DFT results

LiTlZrBr₆ (space group P-31c) was studied in r2SCAN+rVV10 shifted to the HSE06 gap, where its refractive index at 589 nm (across c) equals 2.12 and its refractive index at 589 nm (along c) equals 2.17.
Oxygen replacing nitrogen in Mg₂AsN₃ (space group Cmc2₁) (at (0.15, 0.19, 0.41) on the 8b Wyckoff position) was studied in r2SCAN with HSE06 band edges, where its transition level above valence band (+1/-1) equals 3.07 eV and its transition level below conduction band (+1/-1) equals 1.03 eV.
Within HSE06 hybrid DFT, monoclinic RbH2PO4 (space group P21/m) is found to have a calculated band gap of 7.07 eV.
Within r2SCAN+U, Cu₄BrCl₅ (space group Pmmn) is found to have a Curie Weiss temperature of 65 K.
Experiment gives Sr2NiTeO6 (C2/m) a band gap of 3.97 eV (powder, diffuse reflectance). Sr2NiTeO6 (space group Fm-3m) was studied in HSE06 hybrid DFT, where its calculated band gap equals 3.59 eV.
ZrFe₃Zn₉ (space group C2/m) was studied in r2SCAN meta-GGA, where its mean Bader charge (Zr) equals 1.53 e, its mean Bader charge (Fe) equals -0.06 e and its mean Bader charge (Zn) equals -0.15 e.
Ta₄Pt₄SiGe₃ (space group Pm) was studied in GGA-PBEsol, where its volume equals 15.5 Å³ per atom.
Fe₄Co (space group I4/mmm) was studied in r2SCAN+SOC, where its orbital moments (spins along c, Co) equals 0.060 μB and its orbital moments (spins along a, Co) equals 0.061 μB.
The (010) facet of Hf₂TiIrO₈ (space group Cmm2) (10.1-Å-thick slab) was studied in HSE06 hybrid DFT, where its density of states within about 0.2 eV of the Fermi level equals 0.134 states/eV per atom, its spin polarisation near the Fermi level equals -100 % and its largest spin moment on one atom equals 0.725 μB.
Within r2SCAN+rVV10, Nb₃VTe₈ (space group R-3m) is found to have a calculated band gap with spin-orbit coupling of 0.00 eV.
Mn₆SiPo₄ (space group I4/mmm) was studied in HSE06 hybrid DFT, where its calculated least direct gap equals 1.06 eV.
BaLuP₂O₈ (space group P-3m1) (+1% equibiaxial strain in (0001)) was studied in r2SCAN meta-GGA, where its density of states within about 0.4 eV of the Fermi level equals 0.797 states/eV per atom, its energy relative to the unstrained cell equals 1.529 meV/atom and its mean in-plane stress, positive in tension equals 1.525 GPa.
Within r2SCAN meta-GGA, EuBi₂O₄I (space group P4/mmm) (T/K = 600) is found to have a median speed (heat carriers along the best direction) of 1.7 km/s and a median lifetime (heat carriers along the best direction) of 4.2 ps.
In the lab, Cu3Al (phase not stated) shows a formation enthalpy of -16.8 kcal/mol (298 K). Cu₃Al (space group P6₃/mmc) was studied in HSE06 hybrid DFT (remark: doubtful: it includes the strain energy of another functional's geometry), where its formation energy equals -0.18 eV per atom.
Ca vacancy in Sr3CaHf4O12 (space group Pm) was studied in r2SCAN with HSE06 band edges, where its transition level above valence band (+2/+1) equals 0.28 eV, its transition level below conduction band (+2/+1) equals 5.62 eV, its transition level above valence band (-1/-2) equals 1.22 eV and its transition level below conduction band (-1/-2) equals 4.69 eV.
In2SiS3 (space group P-1) was studied in evGW0 from r2SCAN, where its least direct gap by evGW0 equals 2.61 eV.
Within r2SCAN meta-GGA, wadeite-type Rb₂TiSi₃O₉ is found to have a mean Bader basin volume (Rb) of 24.7 Å³, a mean Bader basin volume (Ti) of 6.7 Å³, a mean Bader basin volume (Si) of 2.8 Å³ and a mean Bader basin volume (O) of 15.7 Å³.
CaCuAl (space group P-62m) was studied in r2SCAN meta-GGA, where its colour CIELAB (L*) equals 82, its colour CIELAB (a*) equals -9, its colour CIELAB (b*) equals 11 and its colour CIELAB (C*) equals 14.
Cu₂InGaSe₂Te₂ (space group C2) was studied in PET-OMat-S (machine-learned potential), where its lowest optical phonon at the zone centre (negative if imaginary) equals 51.44 cm⁻¹.
Within r2SCAN meta-GGA, BaMg₃(CO₃)₄ (space group R32) is found to have an electronic permittivity of 2.68, a refractive index of 1.64, a birefringence of 0.156, a reflectance below the gap of 0.058, an electronic polarisability of 18.7 Å³ per formula unit and a highest polar longitudinal frequency of 1631 cm-1.
CaLa₄Pt₄ (space group I4/m) was studied in r2SCAN meta-GGA (remark: metallic, and in good metals electrons carry most of the heat), where its bulk over shear modulus equals 2.40, its longitudinal sound speed equals 3.02 km/s, its transverse sound speed equals 1.57 km/s, its mean sound speed equals 1.75 km/s, its Debye temperature equals 169 K and its minimum lattice thermal conductivity equals 0.36 W/(m K).
The (001) facet of Ba₃Ag (space group Cmcm) (outermost layer Ba, subsurface BaAg) was studied in r2SCAN meta-GGA, where its work function equals 2.43 eV.
RbLuFeS3 (space group P21/m) was studied in r2SCAN+rVV10, where its electron density of states mass equals 12 m_e, its effective density of conduction states at 300 K equals 1.1e+21 per cm³, its distance to the next conduction band of its spin equals 0.10 eV, its hole mass equals 10 m_e, its hole density of states mass equals 5.7 m_e and its effective density of valence states at 300 K equals 3.4e+20 per cm³.
Within r2SCAN+rVV10 with HSE06 band edges, interstitial oxygen in Au₂O(SeO₃)₂ (space group Pba2) (chemical potentials set by the host's decomposition products) (remark: further charges may be stable) is found to have a formation energy with Fermi level in mid gap of 1.15 eV.
V₂(PO₄)(P₂O₇) (space group P-1) was studied in r2SCAN+U, where its elastic constant (C11) equals 153 GPa, its elastic constant (C12) equals 69.9 GPa, its elastic constant (C13) equals 58.6 GPa, its elastic constant (C22) equals 142 GPa, its elastic constant (C23) equals 59.1 GPa and its elastic constant (C33) equals 139 GPa.
Holes in Bi2SeS2 (space group Immm) was studied in r2SCAN+SOC (remark: The undoped crystal's own electrons and holes change the coefficient by 10 μV/K or more up to 10¹⁹ per cm³ at 600 K and up to 10²⁰ at 900 K, and the second set's often at heavier doping and lower temperature too. Those values, of which some even have their sign reversed, hang on the gap, and on giving electrons and holes the same relaxation time. r2SCAN usually makes a gap too narrow. HSE06 gives these bands a gap of 0.41 eV), where its highest power factor over relaxation time (with a coefficient of at least 100 microvolt per K, 300 K) equals 13 ×10¹⁰ W/(m K² s).
Within r2SCAN meta-GGA, the (11-20) surface of Zr4W3Re5 (space group R-3m) is found to have a surface energy of 3.05 J/m².
In on Sr's site in Sr2InNbO6 (space group P21/c) was studied in r2SCAN with HSE06 band edges, where its emission width at 300 K (hole capture at charge -1) equals 0.63 eV.
As measured, SrPbO3 (Pnma) has a formation enthalpy of -949.4 kJ/mol (powder, 298.15 K, isoperibol solution calorimetry in 6M HCl). Within HSE06 hybrid DFT, SrPbO₃ (space group I4/mcm) is found to have a formation energy of -1.67 eV per atom.
Within r2SCAN meta-GGA, Lu₂O₂Te (space group I4/mmm) is found to have a formation energy of -3.15 eV per atom.
Fe7GaAl4 (space group P-3m1) was studied in HISS, where its density of states within about 0.4 eV of the Fermi level equals 0.244 states/eV per atom, its spin polarisation near the Fermi level equals -29.23 % and its largest spin moment on one atom equals 2.916 μB.
Within r2SCAN meta-GGA, La2Zn3Sn3 (space group Pmmm) is found to have an elastic constant (C11) of 99.1 GPa, an elastic constant (C12) of 36.4 GPa, an elastic constant (C13) of 53.2 GPa, an elastic constant (C22) of 92.2 GPa, an elastic constant (C23) of 31.4 GPa and an elastic constant (C33) of 74.0 GPa.